Calculated properties

- TaAs (space group Fdd2): DFT-PBEsol average linear thermal expansion coefficient at 300 K 5.936 ppm/°C, thermodynamic Grüneisen parameter γth at 300 K 1.500, constant-pressure heat capacity (Cp) at 300 K 46.70 J/(mol K), third-law entropy at 298.15 K 60.64 J/(mol K)
- rock-salt ZrC (space group Fm3̄m): DFT-PBEsol average linear thermal expansion coefficient at 300 K 5.399 ppm/°C, thermodynamic Grüneisen parameter γth at 300 K 1.561, constant-pressure heat capacity (Cp) at 300 K 37.92 J/(mol K), third-law entropy at 298.15 K 33.00 J/(mol K); vs expt.: linear thermal expansion coefficient 6.66 10⁻⁶/K (273 to 1273 K), heat capacity 37.8 J/(mol K) (B1), standard entropy 33.3 J/(mol K) (cubic, 298 K)
- Nb (space group Im3̄m): DFT-PBE average linear thermal expansion coefficient at 300 K 7.617 ppm/°C, thermodynamic Grüneisen parameter γth at 300 K 1.701, constant-pressure heat capacity (Cp) at 300 K 25.21 J/(mol K), third-law entropy at 298.15 K 36.51 J/(mol K); vs expt.: linear thermal expansion coefficient 7.07 10⁻⁶/K (bcc), Grüneisen parameter 1.59 (bcc), heat capacity 24.6 J/(mol K) (bcc), standard entropy 36.4 J/(mol K) (298.15 K, evaluated compilation)
- ordered Zr₀.₂₅Ti₀.₇₅C (space group Pm3̄m): DFT-PBEsol average linear thermal expansion coefficient at 300 K 6.019 ppm/°C, thermodynamic Grüneisen parameter γth at 300 K 1.646, constant-pressure heat capacity (Cp) at 300 K 35.92 J/(mol K), third-law entropy at 298.15 K 27.28 J/(mol K)